Formula & Space group & Case & lab value & Functional & Remark & Result \\
\hline
barium gadolinium rhenium oxide Ba2GdReO6 & Fm-3m & - & - & Meep, on r2SCAN & - & contrast of the mask's dense lines 99.8 %; mask's difference in best focus between two pitches 22.4 nm \\
sodium mercury fluoride NaHgF3 & R3c & - & - & rev-vdW-DF2 & - & net moment 0.00 μB per atom \\
indium aluminum nitride InAl4N5 & P2_1 & (301) face & - & DFT (r2SCAN) & - & surface energy 2.25 J/m² \\
Pm-3m CoGa(110) on P42/mnm MgF2(110) & - & - & - & r2SCAN+rVV10 & - & shortest distance across 2.21 Å; interface dipole 0.24 eV \\
amorphous Be0.8Sr0.2O1 on 4H-SiC & - & - & - & dielectric-dependent PBE0 & a learned potential made the glass & theoretical insulator gap 7.185 eV \\
strontium bismuth iron oxide Sr2BiFeO6 & P2_1/c & absolute temperature 300 K & - & r2SCAN+U & - & cubic forces at classical thermal displacements percent of harmonic 17; four phonon percent of heat carrying phonons scattering 9; tunnelling percent of conductivity 16 \\
Y2SnC & R-3m & - & - & DFT (r2SCAN) & - & plasma frequency 4.35 eV; rms Fermi velocity 7.67 ×10⁵ m/s; resistivity times mean free path 23.2 ×10⁻¹⁶ Ω m²; lowest plasma frequency 1.44 eV; highest plasma frequency 5.23 eV; resistivity times mean free path along best axis 16.5 ×10⁻¹⁶ Ω m² \\
NaEuAsS4 & Ama2 & - & - & r2SCAN shifted to the HSE06 gap & - & theoretical onset above band gap 0.10 eV; onset of direct absorption at 10 per μm 1.60 eV; direct absorption at 589 nm 24 per μm; efficiency of an ideal solar cell 0.5 μm thick by direct absorption 24.2 % \\
intermetallic La2IrAg & Pnma & - & - & DFT (r2SCAN) & - & unscreened plasma energy of free electrons 2.37 eV; least unscreened plasma energy over polarisations 2.13 eV; lowest plasmon 11.23 eV; sunlight absorbed by an opaque piece 46 %; daylight through a 10 nm film 27 %; width of hyperbolic range 0.00 eV \\
Zn2SSe & I41/amd & - & - & DFT (PBEsol) & - & density of states within about 0.2 eV of the Fermi level 0.300 states/eV per atom \\
TaGeSi & I4mm & (110) surface & - & DFT (r2SCAN) & - & work function 4.09 eV \\
intermetallic Mg4Rh2Cu & R-3m & - & - & DFT (r2SCAN) & - & permittivity at 633 nm (ε1) -11; permittivity at 633 nm (ε2) 16 \\
CaMoON2 & P1 & - & - & DFT (r2SCAN) & - & elastic constant (C24) 42.0 GPa; elastic constant (C25) -7.2 GPa; elastic constant (C26) -9.9 GPa; elastic constant (C34) 19.0 GPa; elastic constant (C35) -22.4 GPa; elastic constant (C36) -6.7 GPa \\
C10H8CaO11Zn & P2/c & - & - & r2SCAN+rVV10 & - & energy above hull 121 meV/atom; cohesive energy 5.25 eV/atom; density 2.28 g/cm³ \\
Ga2GeBr6Cl2 & P-3 & - & - & hybrid DFT (HSE06) & - & theoretical least direct gap 3.68 eV; theoretical band gap with spin-orbit coupling 3.60 eV \\
barium mercury selenide BaHgSe2 & Amm2 & [100] axis strained uniaxially by +2% & unstrained BaHgSe2 (Pmc21): band gap 1.56 eV (optical diffuse reflectance spectroscopy) & hybrid DFT (HSE06) & - & theoretical smallest direct gap 1.957 eV \\
beta-SrSi2 & - & electrons as charge carriers & - & HSE06 + SOC & - & Seebeck coefficient at 300 K (doping 1e+18 per cm³) -1 μV/K; Seebeck coefficient at 300 K (doping 1e+19 per cm³) -1 μV/K; Seebeck coefficient at 300 K (doping 1e+20 per cm³) -2 μV/K; Seebeck coefficient at 300 K (doping 1e+21 per cm³) -3 μV/K \\
InGa3As4 & P-43m & interstitial As & - & r2SCAN+rVV10 with HSE06 band edges & - & transition level above valence band (+1/0) 0.99 eV; transition level below conduction band (+1/0) 0.01 eV \\
RbMoO3(IO3) & Pna21 & interstitial O & - & r2SCAN with HSE06 band edges & - & transition level above valence band (+2/+1) 1.42 eV; transition level below conduction band (+2/+1) 2.34 eV; transition level above valence band (+1/0) 1.70 eV; transition level below conduction band (+1/0) 2.06 eV; transition level above valence band (0/-2) 2.28 eV; transition level below conduction band (0/-2) 1.47 eV \\
C5H3BrN2S & P2_1/c & - & - & r2SCAN+rVV10 & - & energy above hull 327 meV/atom; cohesive energy 4.88 eV/atom; density 2.23 g/cm³ \\
GeWF6 & R-3 & - & - & r2SCAN+U & - & distance to the next valence band of its spin 0.03 eV \\
YSc2Pd3 & P4/mmm & - & - & DFT (r2SCAN) & - & lattice constant a 3.343 Å; lattice constant c 10.22 Å; density 7.236 g/cm³; mean distance to the nearest neighbour 2.869 Å; shortest distance from Pd to its first shell of neighbours 2.820 Å; longest distance from Pd to its first shell of neighbours 3.343 Å \\
Mg2CoO3 & P-3m1 & - & - & MACE-MPA-0 (machine-learned potential) & - & highest zone-centre vibration of the computed cell 541.2 cm⁻¹ \\
nickel titanium sulfide NiTi2S4 & C2/m & at 2 GPa & - & DFT (PBEsol) & - & lattice constant a 12.41 Å; lattice constant b 3.324 Å; lattice constant c 5.726 Å; density 4.468 g/cm³; mean distance to the nearest neighbour 2.328 Å; mean distance from the Ni site to its 6 nearest neighbours 2.314 Å \\
Cu2Mg(PO4)2 & P1 & - & - & r2SCAN+U & - & nearest neighbours (P–O) 1.51 Å; nearest neighbours (Cu–O) 1.91 Å; nearest neighbours (Mg–O) 1.99 Å \\
CaBr2·4H2O & P-1 & - & - & r2SCAN+rVV10 & - & electron mass (at 20° from the normal to the ac plane) 0.37 m_e; electron mass (at 22° from [1−10]) 0.39 m_e; electron mass (at 13° from the normal to the ab plane) 0.41 m_e \\
HfRh3B & Pm-3m & electrons & - & HSE06 + SOC & - & highest power factor over relaxation time (300 K) 4.3 ×10¹⁰ W/(m K² s); highest power factor over relaxation time (600 K) 12 ×10¹⁰ W/(m K² s); highest power factor over relaxation time (900 K) 23 ×10¹⁰ W/(m K² s) \\
WBC & P2/m & (1,1) superlattice & - & RPA@r2SCAN & - & energy of formation 0.08 eV per atom \\
intermetallic Co2Pt3Ni4 & C2/m & - & - & hybrid DFT (HSE06) & - & density of states within about 0.4 eV of the Fermi level 0.308 states/eV per atom; spin polarisation near the Fermi level -28.67 %; largest spin moment on one atom 2.447 μB \\
BeTe & F-43m & - & a = 5.61 Å (sphalerite) & optB86b-vdW & - & lattice constant a 5.651 Å \\
RuSi0.75Ge0.25 & P213 & random alloy & - & DFT (r2SCAN) & - & mixing energy 9.5 meV/atom; interaction parameter 0.101 eV per shared site; density 8.73 g/cm³; volume above Vegard's law 0.1 % \\
intermetallic SrTiPt2Al(001) surface & I-4m2 & terminated by half a layer of Sr, with Pt beneath & - & DFT (r2SCAN) & - & outer atoms move out from slab middle (Sr) -0.02 Å \\